DFT results

## Ni3IrGe2 (space group Pmc21)
r2SCAN results
E_f: -0.24 eV/atom

## Ba3Zr2Se7 (space group I4/mmm)
r2SCAN + spin-orbit coupling results
r2SCAN band gap with spin-orbit coupling: 0.40 eV

## NbPt2Co (space group P4/mmm)
SevenNet-0 (machine-learned potential) results
remark: without LO-TO splitting
maximum zone-center phonon frequency (no LO-TO splitting): 176 cm-1

## spinel ZnGa2O4 (space group Fd-3m), start: HSE06
G0W0 from HSE06 with spin-orbit coupling results
theoretical E_gap: 5.46 eV

## CrPSeS3 (space group C2/m), at 300 K
r2SCAN+rVV10 results
κ_L,a: 13 W/m·K
lattice thermal conductivity κ_l in the b direction: 9.6 W/m·K
κ_lat (c axis): 1.7 W/m·K

## CdSiN2 (space group Pna2_1), p-type carriers
HSE06 + spin-orbit coupling results
S (600 K, doping 1e+18 cm⁻³): 697 uV/K
S (600 K, doping 1e+19 cm⁻³): 499 uV/K
S (600 K, doping 1e+20 cm⁻³): 304 uV/K
S (600 K, doping 1e+21 cm⁻³): 132 uV/K

## MgCdZn4Se2Te4 (space group C222)
r2SCAN results
average volume per atom: 28.3 Å³ per atom

## MnS (space group P63/mmc)
r2SCAN+U results
average volume per atom: 17.7 Å³ per atom
experiment: MnS (F-43m): volume = 21.95 Å³/atom (diffraction)

## ScMnCu4Al2 (space group P4/mmm)
r2SCAN results
Al 3p orbital occupancy per atom: 2.9
normalized first moment of the occupied Al 3p projected density of states about E_F: -3.26 eV

## VFeP (space group P2_1/m)
r2SCAN results
orbital-resolved DOS at E_F for V 3d (eV⁻¹ per V atom): 0.49
orbital-resolved DOS at E_F for Fe 3d (eV⁻¹ per Fe atom): 0.38
orbital-resolved DOS at E_F for P 3p (eV⁻¹ per P atom): 0.025

## LaNi2SbAs (space group P4/nmm)
r2SCAN results
product of resistivity and electron mean free path along the least favourable axis: 49.3 ×10⁻¹⁶ Ω m²

## ZnMn3O7 (space group R-3)
r2SCAN+U shifted to the HSE06 gap results
static refractive index n(0): 2.36
high-frequency relative permittivity: 5.55
index of refraction n for 589 nm light: 2.48
double refraction at long wavelengths: 0.319
Δn(589 nm): 0.369
Abbe number: 14

## Cu6ZrWS8 (space group F-43m)
r2SCAN results
E(VB) − E(VB−1): 0.00 eV

## CsRbHfO3 (space group Cmcm)
r2SCAN shifted to the HSE06 gap results
static refractive index n(0): 1.76
high-frequency relative permittivity: 3.09
index of refraction n for 589 nm light: 1.78
double refraction at long wavelengths: 0.053
Δn(589 nm): 0.055
Abbe number: 43

## tetragonal rubidium dihydrogen orthophosphate
optB88-vdW results
E_f: -1.92 eV/atom
experiment: formation enthalpy = -1562.9 kJ/mol (298 K)

## ordered RuGe0.25Si0.75 (space group R3), at 4 GPa
PBEsol results
lowest optical-branch frequency at the BZ center (negative for an imaginary mode): 153.0 cm-1
mean κ_lat (T = 300 K): 12.16 W/m·K
lattice thermal conductivity perpendicular to the c axis at 300 K: 11.79 W/m·K
κ_ph ∥ c at 300 K: 12.91 W/m·K
average κ_L at 300 K (isotopically pure): 12.55 W/m·K

## YAg(111) (Pm-3m)/Bi2GeTe4(0001) (R-3m)
r2SCAN+rVV10 results
minimum interfacial distance: 2.98 Å
interface dipole potential: -2.12 eV

## K2GeP2 (space group Ibam)
r2SCAN+rVV10 results
E_f: -0.49 eV/atom

## Sm(OH)2Cl (space group Pnma)
r2SCAN results
total (electronic + ionic) dielectric constant: 10.1

## Ba2CuAgGe6 (space group Amm2)
OFR2 results
average DOS within approximately ±0.2 eV of the Fermi level: 0.227 states/eV per atom

## trimolybdenum silicide (110) (Pm-3n)/AlInP2(100) (P-4m2) [zincblende (110)]
r2SCAN+rVV10 results
remark: this method failed a lab check: work of separation
work per unit area to separate the interface into two free surfaces: 3.34 J m-2

## MgMnF5 (space group P-1)
HSE06 results
theoretical smallest direct band-gap energy E_g,dir: 3.95 eV

## Ba3YScS6 (space group R-3c)
r2SCAN+rVV10 results
m*_DOS (electrons): 5.2 m₀
N_c at 300 K: 3e+20 cm⁻³
energy separation to the next conduction band: 0.27 eV
hole effective mass: 2.7 m₀
valence-band density-of-states effective mass: 4.7 m₀
effective valence band density of states (300 K): 2.6e+20 cm⁻³

## HfSnO4 (space group Pmmm), temperature: 300, grain: 20
Boltzmann equation in r2SCAN results
directionally averaged lattice thermal conductivity κ_L at 300 K from the r2SCAN phonon BTE: 26.82 W/m·K
r2SCAN BTE phonon thermal conductivity κ_ph in the direction of poorest heat conduction at 300 K: 20.48 W/m·K
anisotropy factor κ_lat(max)/κ_lat(min) at T = 300 K from the BTE with the r2SCAN meta-GGA: 1.81
mean fractional phonon linewidth at T = 300 K from r²SCAN Boltzmann transport calculations: 1.07 %
ratio of coherence conductivity κ_c to total lattice thermal conductivity κ_L at 300 K (BTE with the r2SCAN functional): 1.33 %
mean phonon thermal conductivity κ_ph at 300 K and 20 nm grain size calculated with the r2SCAN functional: 8.7 W/m·K

## Ba9Sr2Ca (space group P4/mmm)
r2SCAN results
product of resistivity and electron mean free path along the least favourable axis: 52.8 ×10⁻¹⁶ Ω m²
degree of transport spin polarisation: 26 %

## K4SnSb2F14 (space group P-1)
r2SCAN results
elastic constant C45: -1.5 GPa
elastic constant C46: 3.2 GPa
elastic constant C56: 0.4 GPa

## P63/mmc V2AlC(0001) on Fm-3m GeTe(111)
r2SCAN+rVV10 results
minimum interfacial distance: 2.54 Å
interface dipole potential: 1.02 eV

## Pr2Ni2Sn (space group Immm)
r2SCAN results
RMS Fermi speed: 0.39 ×10⁶ m/s
ħω_ln: 9.3 meV
λ-weighted rms phonon frequency √⟨ω²⟩: 12 meV
λ⟨(ħω)²⟩: 64 meV²
energy below which phonons contribute 50% of the EPC constant λ: 9.7 meV
highest phonon energy ħω_max: 22 meV

## CH8N4O4S (space group P-1)
r2SCAN+rVV10 results
average volume per atom: 8.5 Å³ per atom

## K3SnGe2Br9 (space group P-3m1)
r2SCAN+rVV10 results
occupied Ge 4s band center relative to the valence band maximum: -7.84 eV
Ge 4p orbital occupancy per atom: 1.8
Br 4p orbital occupancy per atom: 5.4
occupied Br 4p band center relative to the valence band maximum: -3.88 eV

## Sc6HfZr2 (space group C2/m)
r2SCAN results
elastic constant C11: 113 GPa
elastic constant C12: 38.0 GPa
elastic constant C13: 35.3 GPa
elastic constant C22: 123 GPa
elastic constant C23: 47.7 GPa
elastic constant C33: 125 GPa

## MnOsAl (space group P4/nmm), +2% uniaxial strain along [100], other dimensions held
HSE06 results
average DOS within approximately ±0.2 eV of the Fermi level: 0.454 states/eV per atom
energy relative to the unstrained structure: 6.079 meV/atom
uniaxial stress σ (positive in tension): 7.819 GPa